DFT results

| Crystal | Space group | System | Theory | Remark | Result | expt. |
|---|---|---|---|---|---|---|
| V3Co3Ga2 | Pn-3m, cubic | - | DFT-r2SCAN | - | 400–700 nm absorption cross section per volume of a sphere in water in the small-particle limit 9.9 μm²/μm³; 700–1350 nm absorption cross section per volume of a sphere in water in the small-particle limit 3.8 μm²/μm³ | - |
| ordered MoS0.5Se1.5 | Pmc2_1, orthorhombic | sheet, 2L | r2SCAN+D3(BJ) | - | energy of cleavage 0.48 J/m² | - |
| Zr5Sn3 | P63/mcm | - | DFT (LDA) | - | mean formation energy of a set of vacancies 2.47 eV | - |
| rock-salt SrTe | Fm-3m, cubic | - | DFT-HSE06 | - | theoretical minimum direct band gap 3.26 eV | smallest direct gap = 3.6 eV (optical spectroscopy) |
| CsZn2HP2O8 | Cmce, orthorhombic | (110)-oriented surface, terminated by O (out of PO), with O, P (out of PO) and O beneath, from the bulk band edges | DFT-HSE06 | - | surface ionization energy 8.64 eV | - |
| Li2PbCuF8 | Cmmm | - | r2SCAN+U | - | E_above_hull 49 meV per atom; crystallographic density Dx 5.13 g/cm^3; formation energy E_f calculated with spin–orbit coupling (SOC) -2.384 eV/atom | - |
| amorphous B45Si32P23 oxide | - | - | r2SCAN+rVV10 | a learned potential made the glass; the cells have voids; this method failed its lab check; its conductivities tend to be low | 100 K thermal conductivity by the Allen-Feldman (AF) method 0.352 W/m-K; 150 K thermal conductivity by the Allen-Feldman (AF) method 0.482 W/m-K; 200 K thermal conductivity by the Allen-Feldman (AF) method 0.579 W/m-K; 250 K thermal conductivity by the Allen-Feldman (AF) method 0.653 W/m-K; 400 K thermal conductivity by the Allen-Feldman (AF) method 0.799 W/m-K; 500 K thermal conductivity by the Allen-Feldman (AF) method 0.858 W/m-K | - |
| Na3SbTeSe3 | R3m, rhombohedral | (11-20)-oriented surface | r2SCAN+rVV10 | - | surface ionization energy 4.25 eV | - |
| ZnBe2Te3 | Cc | - | DD-r2SCANH with spin-orbit coupling | - | theoretical bandgap 2.78 eV | - |
| NbFeNiSi2 | I-4m2, tetragonal | - | DFT (LDA) | doubtful: it includes the strain energy of another functional's geometry | formation energy -0.58 eV/atom | - |
| ordered K0.5Na0.5MgSi2O5F | C2/m, monoclinic | electrons | HSE06 + spin-orbit coupling | - | Seebeck coefficient at 300 K and a carrier concentration of 1e+18 cm⁻³ -404 uV/K; Seebeck coefficient at 300 K and a carrier concentration of 1e+19 cm⁻³ -213 uV/K; Seebeck coefficient at 300 K and a carrier concentration of 1e+20 cm⁻³ -68 uV/K | - |
| Rb2AgAlSb2 | Ibam, orthorhombic | - | r2SCAN+rVV10 | - | main component Vzz of the EFG tensor at Al -0.67 ×10²¹ V/m²; η of the EFG at Al 0.45; Al quadrupolar coupling magnitude 2.37 MHz; highest nuclear quadrupole resonance frequency of aluminum 0.685 MHz; main component Vzz of the EFG tensor at Sb -3.69 ×10²¹ V/m²; η of the EFG at Sb 0.96 | - |
| PdAs2(111)/La2O2Se(0001) junction | - | - | r2SCAN+rVV10 | this method failed a lab check: work of separation | interfacial work of separation 1.27 J/m² | - |
| monolayer GaTe on Re(0001) | - | - | r2SCAN+rVV10 | - | unrelaxed work of adhesion 1.15 J/m²; interfacial spacing 2.59 Å; WF of the contact 5.16 eV; sheet-induced vacuum level shift -1.11 eV | - |
| ordered Ga0.2Al0.8Sb | Cm, monoclinic | - | DFT-PBEsol | doubtful | ε(0) 14.2 | - |
| SrZnIn3 | I4mm, tetragonal | - | DFT-r2SCAN | - | average Bader volume per Sr atom 21.3 Å3; average Bader volume per Zn atom 21.7 Å3; average Bader volume per In atom 28.8 Å3 | - |
| Zn7P10 | Fdd2, orthorhombic | arsenic on the phosphorus site, Wyckoff position 16b at (0.08, 0.25, 0.21), most favourable chemical potential limit for the defect | r2SCAN with HSE06 band edges | Its formation energy is below zero at every Fermi level, so either the crystal takes up this defect in bulk, or a competing phase that would limit it isn't listed | formation energy for EF in the middle of the band gap -0.11 eV | - |
| Ce3UO8 | R-3m, rhombohedral | - | DFT-HSE06 | - | theoretical Eg (one spin channel) 3.76 eV | - |
| NbVMn2 | Pmma, orthorhombic | - | DFT-r2SCAN | - | intensity reflection coefficient at 450 nm 51 %; intensity reflection coefficient at 550 nm 49 %; intensity reflection coefficient at 633 nm 50 %; intensity reflection coefficient at 650 nm 50 % | - |
| MgPdCu2AuBi | Cm | - | DFT-PBEsol | - | magnetization M 0.00 Bohr magnetons per atom | - |
| LaTaON2 | P1, triclinic | - | DFT-r2SCAN | - | theoretical bandgap 1.68 eV | LaTaON2 (phase not stated): optical gap = 2.0 eV (powder, diffuse reflectance onset) |
| La3Rh9SiB5 | P-6m2, hexagonal | spin-orbit: if heavy | DFT-r2SCAN | - | α²F-weighted log-average phonon energy from r2SCAN, including any correction for SOC 16.6 meV; clean-limit London penetration depth (r2SCAN, with any spin-orbit correction) 54 nm; intrinsic coherence length ξ0 (r²SCAN, SOC-corrected where applicable) 499 nm; relative spread of the superconducting gap over the Fermi surface (r2SCAN, with any SOC correction) 58 %; product λ⟨ω²⟩ of EPC constant and mean square phonon frequency in r2SCAN, with any SOC correction 357 meV² | - |
| NiZnAl4 | I41/amd | - | DFT-r2SCAN | - | cell volume per atom 16.0 A^3/atom | - |
| KCdAu3(CN)6 | P312 | - | r2SCAN shifted to the HSE06 gap + spin-orbit coupling | - | ordinary refractive index at 589 nm 2.03; c-axis refractive index at 589 nm 2.04 | - |